monoclinic C₁₀H₁₀Br₂O₂ [Cc] / r²SCAN+rVV10 shifted to the HSE06 gap / calculated excess of the optical onset over the energy gap 0.04 eV / photon energy at which the direct absorption coefficient reaches 10 μm⁻¹ 3.27 eV / absorption coefficient at 589 nm from direct transitions 0.00 per μm / theoretical maximum power conversion efficiency of a 0.5 μm thick solar cell from direct absorption 8.0 %
orthorhombic Ag₂BaGeSe₄ [I222], N_Se center / HSE06 / acceptor level (0/−) above Ev 0.04 eV / acceptor level (0/−) below Ec 0.89 eV
Ni, neutral v_Ni center, Ni-rich limit / r²SCAN / defect formation energy (no ionic relaxation) 1.58 eV / variation of the total magnetic moment -0.6 μB
monoclinic InCuSrP₂ [C2/m] / r²SCAN / single-crystal elastic constant C11 64.6 GPa / single-crystal elastic constant C12 23.7 GPa / single-crystal elastic constant C13 37.6 GPa / single-crystal elastic constant C22 143 GPa / single-crystal elastic constant C23 20.2 GPa / single-crystal elastic constant C33 74.3 GPa
Ag2TiS2Te [Cmc21] / MACE-MPA-0 (machine-learned potential) / lowest Γ-point phonon frequency excluding acoustic modes (imaginary reported as negative) 31.08 cm⁻¹
argyrodite-type Ag₇AsS₆ / r²SCAN+D3 / lattice parameter a 10.409 Å; vs measured: a = 10.475 Å (diffraction)
triclinic LiCe₃P₄O₁₆ [P1] / r²SCAN+U / per-atom electron population of the occupied O(2p) states 4.9 / band center ε_2p − E_VBM of occupied O states -4.08 eV
rhombohedral MoBa₃O₆ [R-3] / r²SCAN / ratio of bulk modulus to shear modulus 3.96 / longitudinal wave velocity 4.61 km/s / transverse acoustic velocity 2.00 km/s / Debye sound velocity vD 2.26 km/s / Debye temperature θD 255 K / glass limit of κ_lat 0.69 W/mK